Calculated properties

compound  symmetry  system  functional  remark  result  experiment
Zn3BeTe4  #215  tellurium-on-zinc antisite defect (TeZn), defect formation energy minimized over growth conditions  r²SCAN+rVV10 with HSE06 band edges  -  formation energy with Fermi level at valence band top (charge +3) 2.23 eV; formation energy with Fermi level at valence band top (charge +2) 1.29 eV; formation energy with Fermi level at valence band top (charge +1) 1.52 eV; formation energy with Fermi level at valence band top (charge 0) 2.08 eV; formation energy with Fermi level at valence band top (charge -1) 3.55 eV; formation energy with Fermi level at valence band top (charge -2) 5.04 eV  -
InAl4Sb5  #44  -  r²SCAN + spin-orbit coupling  -  undoped Seebeck coefficient (a, 900 K) -26 μV/K; undoped Seebeck coefficient (b, 600 K) -376 μV/K; undoped Seebeck coefficient (b, 900 K) -277 μV/K; undoped Seebeck coefficient (c, 600 K) -215 μV/K; undoped Seebeck coefficient (c, 900 K) -172 μV/K  -
CaRh2Sb2  #129  121Sb Mössbauer spectrum  r²SCAN  -  mean isomer shift against InSb 1.69 mm/s  -
Cu2HgO4  #88  vacancy on the oxygen sublattice (VO)  r²SCAN with HSE06 band edges  further charges may be stable  zero phonon line (electron capture at charge +2) 1.10 eV; relaxation energy (electron capture at charge +2) 0.11 eV; emission peak if radiative (electron capture at charge +2) 0.99 eV; emission width at 300 K (electron capture at charge +2) 0.18 eV  -
In2Se3 (indium(III) selenide)  #109  -  r²SCAN and r²SCAN+rVV10  signs depend on the cell's orientation  Pockels coefficient (r33) -2.51 pm/V; Pockels coefficient (r51) -0.63 pm/V; Pockels coefficient (r13) 0.49 pm/V  -
Sc8C3NS3  #166  -  r²SCAN  -  highest NQR line (S) 1.61 MHz  -
Pd8In2As  P4/mmm  -  r²SCAN  -  reflectance (450 nm) 56 %; reflectance (550 nm) 65 %; reflectance (633 nm) 67 %; reflectance (650 nm) 67 %  -
ThCuPO  P4/nmm  -  r²SCAN  -  net magnetic moment 0.00 μB per atom  -
Ni2RhSn4  #166  -  r²SCAN  -  nearest neighbours (Ni–Sn) 2.56 Å; nearest neighbours (Ni–Rh) 2.66 Å; nearest neighbours (Rh–Sn) 2.70 Å  -
Mn3AlC  #221  -  r²SCAN  -  elastic constant (C11) 263 GPa; elastic constant (C12) 44.9 GPa; elastic constant (C44) 62.2 GPa  -
α-SnWO4(110)/tetragonal SnO2(100) interface, lattice match 3  -  -  r²SCAN+rVV10  -  work of separation 0.860 J/m²; shortest distance across 1.99 Å; interface dipole 0.111 eV  -
Cs2Po  #225  -  r²SCAN + spin-orbit coupling  -  valence spin splitting 0.00 meV; valence spin splitting coefficient α 0.00 eV Å; conduction spin splitting 0.00 meV; conduction spin splitting coefficient α 0.00 eV Å  -
double perovskite barium dysprosium niobate  -  -  r²SCAN  has imaginary modes; without LO-TO splitting  highest zone-center phonon frequency 813 cm⁻¹  -
MgO (magnesium oxide)  #136  -  r²SCAN  without LO-TO splitting  highest zone-center phonon frequency 635 cm⁻¹  MgO (rocksalt, Fm-3m): highest zone-centre phonon 396 cm⁻¹ (single crystal, 300 K, infrared spectroscopic ellipsometry)
Li2AcReN4  #31  -  r²SCAN  -  field gradient Vzz (Re) 11.2 ×10²¹ V/m²; field gradient's asymmetry (Re) 0.67; quadrupole coupling size (Re) 524 MHz; highest NQR line (Re) 146 MHz  -
Ba3Mg20In14  #221  -  r²SCAN  -  formation energy -0.28 eV per atom  -